r²SCAN gives Ti2Nb4Al4C9 [R-3m] a bulk modulus B0 of 240 GPa.
PBE predicts that Hf2Nb3 [I4/mmm] has a magnetization M of 0.00 Bohr magnetons per atom.
PBE gives Cs2NaVO4 (cesium sodium vanadium oxide) [P2_1/m, #11] a calculated density of 4.13 g/cm³, a decomposition energy ΔEd (compound minus competing phases) of -42 meV atom⁻¹ and a cohesive energy (E_coh) of 4.73 eV/atom.
r2SCAN+rVV10 gives Cu2CoS2 [I-4m2] a heat of formation of -0.23 eV/atom.
a calculation of effective masses (r2SCAN on HSE06's structure, without spin-orbit coupling) predicts that InGaTeO6 [P312] has a minimum eigenvalue of the hole effective-mass tensor of 1.93 mₑ, a mh* along the heaviest direction of 26.35 mₑ, an energy separation between the highest and second-highest valence bands at the VBM k-point of 0.34 eV, a minimum energy separation to the next conduction band for states near the CBM of 4.76 eV and a closest approach in energy of the top valence band to the next lower band around the VBM of 0.03 eV.
PBE gives NbVS2 (niobium vanadium sulfide) [P-3m1, #164] a magnetization M of 0.00 Bohr magnetons per atom.
r²SCAN gives VIrGe (vanadium iridium germanide) [Pnma, #62] a calculated density of 11.72 g/cm³, a cohesive energy (E_coh) of 5.70 eV/atom and a total density of states (TDOS) at EF of 0.09 per eV per atom.
HSE06 gives ScSbO4 [Cmmm, #65] a V/N of 11.8 Å3/atom.
LDA gives an isolated sheet of WSTe [P6_3mc, #186] (3-layer-thick film) (remark: doubtful) an electron work function of 3.38 eV.
PBEsol predicts that HfZr2CN2 [P3m1, #156] has an electrical resistivity at 300 K of 13.7 μΩ·cm.
PBE+D3(BJ) predicts that a sheet of TlGaSeTe (two layers, turned 180°, Te over Se) has an interlayer binding energy of the bilayer of 0.199 J m⁻².
PBE+D3(BJ) predicts that an isolated sheet of HfVS4 (hafnium vanadium sulfide) [P2/c, #13] (2-layer-thick film) has a cleavage energy Ecl of 0.51 J m⁻².
r2SCAN+rVV10 gives SrIn4PbTe2 (strontium indium lead telluride) [Cmcm, #63] a calculated density of 6.73 g/cm³, a decomposition energy ΔEd (compound minus competing phases) of 57 meV atom⁻¹, a cohesive energy (E_coh) of 3.16 eV/atom and a total density of states (TDOS) at EF of 0.23 per eV per atom.
r2SCAN+rVV10 gives SnP2S6 [C2] a calculated density of 2.85 g/cm³ and a cohesive energy (E_coh) of 3.57 eV/atom.
r2SCAN+rVV10 gives orthorhombic Sr2Si [Pnma] a heat of formation of -0.48 eV/atom. Experimentally, it has a formation enthalpy of -119.1 kJ/mol (powder, 298 K, Knudsen effusion mass spectrometry and weight loss).
r²SCAN predicts that Pb2GaNbO6 (lead gallium niobium oxide) [Cm, #8] has a magnetization M of 0.00 Bohr magnetons per atom.
r2SCAN+D4, averaged at 300 K gives NbS2BrCl [Cm] an avg. mh* of 1.37 mₑ.
PET-OMat-S (machine-learned potential) gives Hf3SiN4 [Pm-3m, #221] a lowest zone-center optical phonon frequency (negative if imaginary) of -421.1 cm⁻¹.
r²SCAN predicts that MgGa(CN2)N [P3m1, #156] has a V/N of 11.1 Å3/atom.
r2SCAN+rVV10 with independent particles and HSE06's gap, where absorption reaches 1 per μm predicts that RbNbB6O12 [R-3c, #167] (gap: HSE06, wavelength: 196, thickness: 500) has a photon energy at which the absorption coefficient reaches 1 μm⁻¹ of 5.74 eV.
PBEsol predicts that B2PSb [R3m, #160] (under uniaxial strain of +3% in the [0001] direction) has a single-crystal elastic constant C44 of 91.35 GPa, an E_strain of 12.04 meV atom⁻¹, a uniaxial normal stress (compression negative) of 8.662 GPa, a VRH Poisson's ratio of 0.151, a longitudinal sound speed in the polycrystalline material of 7.288 km/s and a transverse wave speed cT in a polycrystalline solid of 4.672 km/s.
r²SCAN predicts that ordered W0.5Mo0.5Si2 [Cmmm, #65] has a calculated band gap of 0.00 eV.
r2SCAN+rVV10 gives RbGeBr3 [R3c, #161] a heat of formation of -1.17 eV/atom.
r2SCAN+U predicts that Pr4Mn3GeO12 [P2_1, #4] (remark: 4f moments left out) has a maximum local magnetic moment of 4.08 μB, a saturation magnetisation μ_0M_s of 0.00 T and a lowest energy among non-FM spin configurations, referenced to FM of -1 meV per magnetic atom.
PET-OMAD-S (machine-learned potential) predicts that ordered ScSe0.75S0.25 [Pm-3m, #221] has a Voigt–Reuss–Hill shear modulus of 44.65 GPa, a VRH Young's modulus of 115.4 GPa, a maximum zone-centre vibrational frequency of the computational cell of 268.1 cm⁻¹, an excess enthalpy over a mechanical mixture of Fm-3m ScS and Fm-3m ScSe of 19.15 meV atom⁻¹, a VRH Poisson's ratio of 0.292 and a longitudinal sound speed in the polycrystalline material of 5.576 km/s.
HSE06 gives ordered BiBr1.5Cl1.5 [P-3, #147] a calculated band gap of 4.03 eV.
vdW-DF-cx predicts that Li2PdPtH2 (lithium palladium platinum hydride) [P4/mmm, #123] has a heat of formation of -0.39 eV/atom.
r2SCAN+rVV10 gives Be2GaAsTe2 [Imm2, #44] a calculated band gap of 1.70 eV.
HSE06 predicts that TlTaF6 (thallium tantalum fluoride) [R-3, #148] has a calculated band gap of 6.31 eV.
HSE06 predicts that HgSiO3 [C2/m, #12] has a calculated minimum vertical band gap of 1.824 eV.
HSE06 gives BaAl2O(BO3)2 [R32, #155] a calculated minimum direct energy gap of 6.43 eV. As measured, it has an optical gap of 6.19 eV.
r2SCANh predicts that SrCuSeF [P4/nmm, #129] has a heat of formation of -2.32 eV/atom.